orthorhombic Rb2VAs2 (space group Ibam), niobium at the vanadium position, 1-in-6 replacement by r2SCAN+rVV10 => net magnetic moment of the simulation cell (spin only) 6 μB, largest local spin magnetic moment μ_spin 1.567 μB
monoclinic RbTlIn2Cl4 (space group P2/m) by PET-OMat-S (machine-learned potential) => enthalpy of formation -1.29 eV/atom
orthorhombic InSbS3 (space group Cmc2_1) by HSE06+D3(BJ) => enthalpy of formation -0.55 eV/atom
CsNp(PO4)2 (space group P-3) by r2SCAN => energy above the hull (EAH) 12 meV per atom, cohesion energy 5.57 eV/atom, ρ_calc 4.40 g/cm³, formation energy E_f calculated with spin–orbit coupling (SOC) -2.689 eV/atom
Be3SiAs2Po2 (space group P-4m2) by r2SCAN+rVV10 => total magnetic moment per atom 0.00 μB/atom
monoclinic Hf3O3N2 (space group Cm), interstitial nitrogen by DD-RSH-CAM => charge-state transition level (3+/5+) referenced to the VBM 1.48 eV, charge-state transition level (3+/5+) under the CBM 3.89 eV, charge-state transition level (+/3+) referenced to the VBM 1.72 eV, charge-state transition level (+/3+) under the CBM 3.64 eV, charge-state transition level (0/+) referenced to the VBM 2.15 eV, charge-state transition level (0/+) under the CBM 3.22 eV
orthorhombic bismuth triselenide by HSE06 => calculated direct band gap 1.53 eV [expt.: Bi2Se3 (tetradymite type, R-3m): band gap = 0.28 eV]
orthorhombic silver tetrathiophosphate (space group Pmn2_1), (010) slab, outermost layer 2 S, subsurface 2 Ag by r2SCAN => specific surface energy 0.18 J/m^2
HfNb2C3 (space group Immm) by r2SCAN => G 211 GPa, tensile modulus 510 GPa, Poisson's ratio 0.21, ρ_calc 9.54 g/cm³, B 291 GPa, elastic anisotropy (universal index) 0.10
Sr2ZnN2 (001) covered by InGaSb2 (001) [zincblende (100)] by r2SCAN+rVV10 with HSE06 band edges => valence band discontinuity ΔE_v (positive if higher in the film) 0.84 eV, conduction band discontinuity ΔE_c (positive if higher in the film) -0.67 eV
orthorhombic Ca3Ir2Zn3 (space group Pnma) by r2SCAN => average net Bader charge per Ca atom 1.36 e, average net Bader charge per Ir atom -1.73 e, average net Bader charge per Zn atom -0.21 e
Sc2PSb (space group P63/mmc) by r2SCAN => volume 22.0 Å³/atom
tetragonal SrOs2F11 (space group I4/mcm) by r2SCAN => Curie–Weiss temperature 268 K
amorphous Fe50Ta50 alloy by r2SCAN (remark: a learned potential made the glass; this method failed its lab check) => lattice component of the thermal conductivity at room temperature 0.46 W m⁻¹ K⁻¹
tetragonal Mg4PdGa3 (space group P4/mmm) by r2SCAN => interband contribution to ε_2 at 0.5 eV 145, interband contribution to ε_2 at 0.75 eV 64, interband contribution to ε_2 at 1 eV 42, interband contribution to ε_2 at 1.25 eV 25, interband contribution to ε_2 at 1.5 eV 17, interband contribution to ε_2 at 2 eV 10
monoclinic Eu(OH)I (space group C2/m) by r2SCAN => phonon free energy at 50 K 95 meV per atom, phonon free energy at 100 K 89 meV per atom, phonon free energy at 200 K 69 meV per atom, phonon free energy at 298 K 39 meV per atom, phonon free energy at 600 K -88 meV per atom, phonon free energy at 1000 K -310 meV per atom
rhombohedral YScSe2 (space group R-3m) by PBEsol => ρ × λ (directional average) 10.81 10⁻¹⁶ Ω m², resistivity–mean free path product in the basal plane 10.95 10⁻¹⁶ Ω m², ρλ figure of merit for c-axis transport 10.56 10⁻¹⁶ Ω m², Poisson's ratio ν_H in the Hill approximation 0.309, longitudinal acoustic velocity (polycrystalline average) 4.968 km/s, transverse elastic wave velocity in the polycrystal 2.611 km/s
orthorhombic C6H4KN3O3S (space group P2_12_12_1) by r2SCAN+rVV10 => centroid of the K-projected phonon DOS 118 cm-1, centroid of the C-projected phonon DOS 855 cm-1, centroid of the O-projected phonon DOS 484 cm-1, centroid of the N-projected phonon DOS 674 cm-1, centroid of the H-projected phonon DOS 1661 cm-1, centroid of the S-projected phonon DOS 654 cm-1
a-Si0.95B0.05O1.511N0.309 by r2SCAN (remark: a learned potential made the glass) => dielectric constant κ (static) 4.343
tetragonal VNi9Al2 (space group P4/mmm) by r2SCAN => local magnetic moment on V -0.14 μB
tetragonal Hf4Fe3Rh (space group P4/mmm) by HSE12s => calculated VBM–CBM gap 0.00 eV
orthorhombic ordered RbCuS0.5Te0.5 (space group Amm2), antimony at the sulfur position, 1-in-6 replacement by r2SCAN+D3(BJ)-ATM => net magnetic moment of the simulation cell (spin only) 1 μB, largest local spin magnetic moment μ_spin 0.227 μB
amorphous Y2O3, interstitial B by HSE06 (remark: this method missed its lab check; a learned potential made the glass; only 3 of 6 sites gave a value) => standard deviation over sites of the vertical charge transition level above the VBM, charge +2 to +3 0.57 eV
rhombohedral K3Ac3PaS8 (space group R-3m) by r2SCAN+rVV10 => m_e* 1.80 m₀
rhombohedral FeV3(PO4)6 (space group R3) by r2SCAN+U and HSE06 => ε_inf 4.35, ionic permittivity 17.4, n 2.08, double refraction 0.067, normal-incidence reflectance below the band gap 0.124, electronic polarizability 54.1 Å³ per formula unit
orthorhombic CaCu2O3 (space group Cmmm) by GW (G0W0@r2SCAN) => calculated direct band gap 2.28 eV, renormalisation factor Z at the valence-band maximum 0.67, quasiparticle renormalization factor Z at the CBM 0.65
cubic Cs4Zn6Ga4SnBi12 (space group I-43m) by r2SCAN => enthalpy of formation -0.21 eV/atom
ullmannite-type PdSbTe by r2SCAN => 450 nm reflectance 60 %, 550 nm reflectance 51 %, 633 nm reflectance 53 %, 650 nm reflectance 53 %
cubic K2Pb2O3 (space group I2_13) by r2SCAN+rVV10 => ρ_calc 6.17 g/cm³, energy relative to competing phases -56 meV per atom, cohesion energy 3.82 eV/atom [expt.: density = 5.98 g/cm³ (cubic)]
monoclinic barium iridate (space group C2/c) by r2SCAN => average net Bader charge per Ir atom 1.70 e, average net Bader charge per O atom -1.10 e
C2/m Lu2Si2O7(110) on P-1 Mg2V2O7(001) by r2SCAN+rVV10 with HSE06 band edges => valence band discontinuity ΔE_v (positive if higher in the film) -0.32 eV, conduction band discontinuity ΔE_c (positive if higher in the film) 2.18 eV
orthorhombic CN6O (space group Pnma), 2 GPa by rev-vdW-DF2 => volume 11.7 Å³/atom [expt.: CN6O (Pnma) at ambient pressure: volume = 13.58 Å³/atom (150 K, diffraction)]